DFT results

[PET-OMAD-S+D3(BJ) (machine-learned potential)] orthorhombic AlOCl (space group Pmmn, No. 59), nanosheet, 2 layers: energy of cleavage = 0.31 J/m²
[HSE] tetragonal SnF4 (space group I4/mmm, No. 139): computed Eg^dir = 5.86 eV
[r2SCAN+rVV10] monoclinic KLi4Br5 (space group P21, No. 4): crystallographic density Dx = 2.81 g/cm^3, cohesive energy = 3.23 eV per atom
[GGA-PBEsol] GaAl2P2Sb (space group P3m1): average volume per atom = 23.0 Å³ per atom
[GGA-PBEsol] cubic NaSbF6 (space group Fm-3m, No. 225), -1.5% uniaxial strain along [111]: effective mass of electrons = 0.87 mₑ
[GGA-PBEsol] trigonal YGaN2 (space group P3m1, No. 156) (remark: without LO-TO splitting): highest optical phonon frequency at Γ = 629 1/cm
[SCAN] θ-TaN (space group P-6m2): average volume per atom = 10.7 Å³ per atom [experiment: volume = 10.78 Å³/atom (diffraction)]
[r²SCAN] trigonal Ti3Pt3Ge2Si (space group P3m1, No. 156): crystallographic density Dx = 9.63 g/cm^3, signed distance to the hull of all other phases (positive above) = 4 meV atom⁻¹, cohesive energy = 5.84 eV per atom